Computed values

crystal, symmetry, system, method, remark, result, expt.
Fe4AlGeO8, Cm, -, r2SCAN, -, volume 10 Å3/atom, -
MoSeTe on WTe2, -, -, HSE06 with r2SCAN's spin-orbit shift, -, theoretical energy gap of WTe2 1.139 eV; theoretical energy gap of MoSeTe 1.592 eV, -
Li3Pm2TbSe6, C2/m, -, r2SCAN, -, electron effective mass along the b axis 0.41 m_e; electron effective mass along a 0.42 m_e; out-of-plane (⊥ ab) electron effective mass m* 0.51 m_e, -
Ag8Ga2Sn, Imm2, -, r2SCAN, -, DOS at the Fermi level 0.27 per eV per atom, -
emplectite BiCuS2(100)/tetragonal LaOF(101) stack, -, -, r2SCAN+rVV10, -, work of separation 0.749 J m-2; closest atomic contact across the interface 2.15 Å; interfacial dipole 0.733 eV, -
C10H10HgI2N4, P-1, -, r2SCAN+rVV10, -, volume 13 Å3/atom, -
RaBi2O4, C2/m, -, r2SCAN+rVV10, -, volume 20 Å3/atom, -
CuIn3Ga3Ge2, P-62m, -, r2SCAN, -, electron occupation of the 4p subshell per germanium atom 2.7; centroid of the occupied Ge 4p PDOS (E_F = 0) -3.42 eV, -
Na2LiZnCl5, Cmc21, -, r2SCAN, -, formation energy from the elements -1.8 eV atom⁻¹, -
VMnFeRu, F-43m, -, r2SCAN, -, imaginary part of the interband dielectric function at 3 eV 21; imaginary part of the interband dielectric function at 5 eV 9.7, -
Nowotny–Juza lithium zinc arsenide (110), -, d_slab = 12.5 Å, r2SCAN, -, surface energy per unit area 0.6 J m-2, -
Cs2Te (cesium telluride), Pnma, -, r2SCAN+rVV10, -, avg. Bader charge (Cs) 0.72 e; avg. Bader charge (Te) -1.45 e, -
Sc2NbN3, Pnma, -, r2SCAN, -, DOS at the Fermi level 0.28 per eV per atom, -
Ag2Rh3O8, C2/m, -, HSE06, -, size of the largest magnetic moment inside any rhodium atomic sphere 0.66 μB; size of the largest magnetic moment inside any oxygen atomic sphere 0.36 μB, -
SrLaO2(O2), Cm, "(110)-oriented surface, O termination above O and Sr, from the bulk band edges", r2SCAN, -, surface electron affinity 4.7 eV, -
Mg5PdAu2, Pbam, -, r2SCAN, -, stiffness matrix element C11 129 GPa; stiffness matrix element C12 37.0 GPa; stiffness matrix element C13 49.5 GPa; stiffness matrix element C22 128 GPa; stiffness matrix element C23 68.1 GPa; stiffness matrix element C33 109 GPa, -
La2Rh4InGe3, P-4m2, -, r2SCAN, -, bulk modulus K 133 GPa, -
Ba2ZnSbN, P2_1/m, -, r2SCAN+rVV10, -, "b-axis hole mass m_h,b 0.11 m_e; effective mass of holes at 4° to the c-axis 0.84 m_e; hole effective mass at 4° from the normal to the bc plane 9.2 m_e", -
CsCa(NO2)3, R3, -, r2SCAN, -, modulus of rigidity 14 GPa; elastic modulus (E) 36 GPa, -
Ba4NiTa10O30, C2, -, r2SCAN+U, -, conduction-band density-of-states effective mass 1.7 m_e; 300 K effective density of conduction-band states N_C 5.6e+19 per cm³; energy offset of the next same-spin conduction band 0.07 eV; energy of the opposite-spin conduction band minimum above the CBM 0.01 eV; effective mass of a hole (m*_h) 2.2 m_e; DOS effective mass m*_DOS (holes) 1.6 m_e, -
LiBiTe2, R-3m, -, TASK, doubtful, conduction-band effective mass 0.30 m_e, -
TlCuSe, P4/nmm, -, HSE06, -, theoretical E_g (1L) 1.37 eV, -
Zr2NbCo6Sn3, Immm, -, r2SCAN, -, lowest optical phonon frequency at Γ (imaginary shown as negative) 108.8 cm-1, -
LaPt3, Pm-3m, -, rSCAN, -, volume 19 Å3/atom, volume = 16.91 Å³/atom (diffraction)